Calculated properties

revPBE+D3 run on cubic double perovskite Ba2MgWO6 finished: energy of formation = -2.8 eV/atom
r2SCAN run on monoclinic YbNb(PO4)2 (space group C2/m) finished: computed band gap = 0.0 eV
PBEsol run on MgGeO3 ilmenite finished: lowest optical phonon at the zone centre (negative if imaginary) = 197.3 cm⁻¹, mean lattice thermal conductivity at 300 K = 15.33 W/(m K), lattice thermal conductivity across the c axis at 300 K = 16.45 W/(m K), lattice thermal conductivity along the c axis at 300 K = 13.08 W/(m K), mean lattice thermal conductivity at 300 K with a single isotope of each element = 15.71 W/(m K)
r²SCAN with HSE06's shift run on amorphous Si71H24B5 at 1.995 g/cm³ (remark: a learned potential made the glass; this method failed a lab check: refractive index) finished: refractive index at 633 nm = 3.546
r²SCAN+rVV10 run on tetragonal La4SnSb2Te (space group I-4m2) finished: states at the Fermi level = 0.16 per eV per atom
r²SCAN+rVV10 run on tetragonal MgSe (space group P4_2/mnm) finished: gap slope with pressure = 75.5 meV/GPa, computed gap slope with log volume = -3.34 eV, computed least direct gap slope with log volume = -3.34 eV, hydrostatic bulk modulus = 44.3 GPa; vs observed: MgSe (Fm-3m): bulk modulus 62.8 GPa (powder, energy-dispersive X-ray diffraction under pressure)
PBEsol run on Ba4SbAs3O14 (space group C2/m) finished: hole mass (harmonic mean over directions) = 1.410 m_e, shear modulus (Hill average) = 76.47 GPa, Young's modulus (Hill average) = 193.3 GPa, highest zone-centre vibration of the computed cell = 736.4 cm⁻¹, Poisson's ratio (Hill average) = 0.264, longitudinal speed of sound in a polycrystal = 6.158 km/s
PBEsol run on orthorhombic CsRbAgSb (space group Ama2) finished: hole mass (harmonic mean over directions) = 2.860 m_e, shear modulus (Hill average) = 6.43 GPa, Young's modulus (Hill average) = 17.03 GPa, Poisson's ratio (Hill average) = 0.325, longitudinal speed of sound in a polycrystal = 2.263 km/s
r2SCAN run on BaCu2Si2O7 (space group Pnma) finished: electron mass (along c) = 3.8 m_e, electron mass (along a) = 21 m_e
r2SCAN run on tetragonal Y3HfRh4 (001) surface (space group P4/mmm), outermost layer a half layer of Y, subsurface Rh finished: surface energy = 1.7 J/m2
r2SCAN run on tetragonal CeSi2 (space group I4_1/amd) finished: field gradient Vzz (Si) = -2.92 ×10²¹ V/m², field gradient's asymmetry (Si) = 0.34
r2SCAN run on tetragonal Sc5SbTe4 (space group I4/m) finished: width of the hyperbolic range of photon energy = 0.00 eV, chroma C* = 8, lightness L* = 57, redness a* = 2, yellowness b* = -7, least plasma energy over polarisations = 4.41 eV
r2SCAN run on CsMg6Ti11Cd3ZnB30 (space group Cm) finished: net moment = 0.0 μB/atom
r2SCAN run on rhombohedral CaRh4O8 (space group R-3m) finished: bulk modulus = 94 GPa
HSE06 run on PbNiF6 (space group R-3) finished: computed least direct gap = 3.13 eV, computed band gap with spin-orbit coupling = 3.12 eV
PET-OMat-S (machine-learned potential) run on orthorhombic HfTi2V6Mn3 (space group Immm) finished: volume = 14 Å³/atom
r²SCAN and r²SCAN+rVV10 run on monoclinic Ag2HgSiSe3S (space group Cm) (remark: signs depend on the cell's orientation) finished: electrons' part of the Pockels coefficient (r11) = 4.12 pm/V, electrons' part of the Pockels coefficient (r51) = 2.34 pm/V, electrons' part of the Pockels coefficient (r13) = 2.29 pm/V, electrons' part of the Pockels coefficient (r31) = 4.46 pm/V, electrons' part of the Pockels coefficient (r53) = 4.32 pm/V, electrons' part of the Pockels coefficient (r23) = -1.56 pm/V
PBEsol run on orthorhombic Rb2Ag2HfSe4 (space group C222) finished: energy of formation = -1.0 eV/atom
r²SCAN+rVV10 run on Tl2HfSnS5 (space group Cmc21) finished: energy of formation = -0.9 eV/atom
r²SCAN+rVV10 run on tantalum carbide (100)/scandium vanadate (110) junction (remark: this method failed a lab check: work of separation) finished: work of separation = 1.30 J/m²
r²SCAN+rVV10 run on a-GeS (atomic ratio Ge:S = 47:53) (remark: a learned potential made the glass) finished: electronic dielectric constant = 8.38, static dielectric constant = 18.7
r²SCAN+rVV10 run on monoclinic C8H10FN3O5 (space group P2_1) finished: distance to the next valence band = 0.00 eV
PET-OMAD-S (machine-learned potential) run on orthorhombic ordered Sn0.5Ge0.5 (space group Amm2), -1% [100] uniaxial strain finished: energy relative to the unstrained cell = 0.058 meV/atom, uniaxial stress, positive in tension = -0.036 GPa
r2SCAN run on triclinic Cu6OF11 (space group P1) finished: nearest neighbours (Cu–O) = 1.83 Å, nearest neighbours (Cu–F) = 1.89 Å
r2SCAN run on monoclinic SrAuF6 (space group C2/m) finished: net moment = 0.0 μB/atom
r2SCAN run on hexagonal LiTaO2 (0001) surface (space group P6_3/mmc), outermost layer a half layer of Li, subsurface O, from the bulk band edges (remark: The ionisation energy lies outside the usual range, so it may be wrong) finished: surface ionization energy = 1.3 eV
r2SCAN run on hexagonal BaCaNH (space group P6_3mc) finished: hole mass (harmonic mean over directions) = 1.939 m_e
r2SCAN run on tetragonal YTiNi2 (space group P4/mmm) finished: elastic constant (C11) = 196 GPa, elastic constant (C12) = 71.7 GPa, elastic constant (C13) = 82.9 GPa, elastic constant (C33) = 220 GPa, elastic constant (C44) = 30.0 GPa, elastic constant (C66) = 52.1 GPa
r²SCAN+D3(BJ) run on ZnCdAl2Ga2O8 (space group C2/m) finished: energy of formation = -2.3 eV/atom
r2SCAN run on cobalt disilicide/germanium(111) Schottky junction finished: interface energy = 0.68 J/m²
HSE06 with spin–orbit coupling run on trigonal Bi2Ge2Se5 (space group P-3m1), n-type conduction finished: highest power factor over relaxation time (with a coefficient of at least 100 microvolt per K, 300 K) = 1.9 ×10¹⁰ W/(m K² s), highest power factor over relaxation time (with a coefficient of at least 100 microvolt per K, 600 K) = 6.1 ×10¹⁰ W/(m K² s)
HSE06 with spin–orbit coupling run on CaZn2Sb2 (space group P-3m1), holes finished: highest power factor over relaxation time (300 K) = 3.9 ×10¹⁰ W/(m K² s), highest power factor over relaxation time (600 K) = 10 ×10¹⁰ W/(m K² s), highest power factor over relaxation time (900 K) = 18 ×10¹⁰ W/(m K² s)